PtPd₃Ni₄ [I4/mmm] by PBEsol+DMFT → Sommerfeld coefficient γ 87.12 mJ/(mol K²)
CaNi₂As₂ [P4/nmm], ε_biax = -1.5% in the (001) plane by PBEsol+DMFT → Sommerfeld coefficient γ 8.545 mJ/(mol K²) [experimental value: CaNi2As2 (I4/mmm): Sommerfeld coefficient = 9.3 mJ/(mol K²) (from 2 to 10 K, from the heat capacity, on a single crystal)]
Co₂GaGe₂ [P3̄m1], (0001) surface, thickness t = 4.7 Å by PBEsol+DMFT → Sommerfeld coefficient γ 13.040 mJ/(mol K²)
RuSe₄ [C2/m] by PBEsol+DMFT → Sommerfeld coefficient γ 3.035 mJ/(mol K²)
CuAl2-type FeSn₂, ε_biax = -0.8% in the (001) plane by PBEsol+DMFT → Sommerfeld coefficient γ 43.35 mJ/(mol K²)
NiAu₄ [I4/m] by PBEsol+DMFT → Sommerfeld coefficient γ 10.160 mJ/(mol K²)
Ti₂CO [P3̄m1] by PBEsol+DMFT → Sommerfeld coefficient γ 5.904 mJ/(mol K²)
VCr₂CoRh₄ [I4/mmm] by PBEsol+DMFT → Sommerfeld coefficient γ 64.392 mJ/(mol K²)